DFT results

crystal	symmetry	theory	E_f [eV/atom]	lab value
Ca2ZnN2	I4/mmm	r²SCAN	-0.87	formation enthalpy -379 kJ/mol (298 K, calorimetry)
RhIrGe2	#31	r²SCAN	-0.46	-
popovite (Cu5O2(AsO4)2)	-	r²SCAN	-0.99	-
In5AlN4As2	#156	PET-OMAD-S (machine-learned potential)	-0.03	-
SrB6	#221	HSEsol	-0.48	formation enthalpy -50.4 kcal/mol (298 K)
EuMn2O3	P-3m1	r²SCAN+U	-2.27	-
Zr4MnN2	Cmcm	r²SCAN	-1.14	-
YPd2In5	#71	r²SCAN	-0.49	-
RhAsTe	P213	PET-MAD-S 1.6 (machine-learned potential)	-0.55	-
ZrPt27Au17B6	#156	LDA	-0.14	-
ZrNiAl	P63/mmc	PBEsol	-0.57	-
BaCdO2	#166	r²SCAN	-1.96	-